DFT-r2SCAN predicts that orthorhombic intermetallic MgAg₆Zn₆ [Immm, #71] has an unscreened Drude plasma energy of 6.18 eV, a minimum Drude plasma frequency over polarization directions of 5.79 eV, a lowest-energy plasmon of 8.65 eV, a LSPR quality factor −ε′/ε″ (λ = 633 nm) of 1.1, an αs (opaque sample) of 23 % and a visible transmittance T_vis at a film thickness of 10 nm of 19 %.
DFT-HSE06 predicts that RaMn2O(PO4)2 [C2] has a maximum magnitude of the atomic-sphere moment μ(Mn) of 3.28 Bohr magnetons.
PET-OMat-S (machine-learned potential) predicts that orthorhombic TaTiGe₂Si₂ [F222, #22] has a Hill shear modulus of 100.7 GPa, an E_VRH of 245.9 GPa, a Poisson's ratio (Hill) of 0.221, an aggregate compressional wave velocity VP of 6.021 km/s, a transverse sound velocity vt of the polycrystalline aggregate of 3.603 km/s and a θD from elastic constants of 477.6 K.
HSE06, as a correction to r²SCAN+U+rVV10 predicts that a (100) slab of monoclinic calcium manganese oxide (Ca₂Mn₃O₈) [C2/m, #12] has a surface ionization energy (HSE06) of 3.90 eV and a surface HSE06 electron affinity of 0.53 eV.
DFT-r2SCAN predicts that monoclinic platinum bismuth telluride (Pt₃Bi₂Te₂) [C2/m, #12] has an optical reflectivity R at 450 nm of 57 %, an optical reflectivity R at 550 nm of 60 %, an optical reflectivity R at 633 nm of 63 % and an optical reflectivity R at 650 nm of 64 %.
HSEsol gives rhombohedral Ge₂Si₇C [R3m, #160] a calculated electronic band gap of 0.00 eV.
DFT-PBEsol predicts that LiCoF4 [Cmmm] (remark: not the ground state) has a mean atomic volume of 10.5 Å³ per atom. In experiments on LiCoF4 (P21/c), the volume is 10.65 Å³/atom (diffraction).
r²SCAN+rVV10 predicts that triclinic C₁₆H₁₅IN₂ [P1̄, #2] has a ΔE(VB1–VB2) of 0.00 eV.
DFT-r2SCAN gives rhombohedral iron cobalt aluminum silicide (Fe₂Co₄AlSi) [R3̄m, #166] a Si-site Vzz of -0.39 ×10²¹ V/m² and a ηQ(Si) of 0.00.
DFT-HSE06 predicts that Y6PtTe5 [C2/m] has a calculated electronic band gap of 0.00 eV.
DFT-r2SCAN predicts that orthorhombic niobium rhodium carbide (Nb₃RhC) [Cmcm, #63] has a calculated electronic band gap of 0.00 eV.
BEEF-vdW gives monoclinic SrLiBO₃ [P2₁/c, #14] a calculated smallest direct gap of 4.79 eV.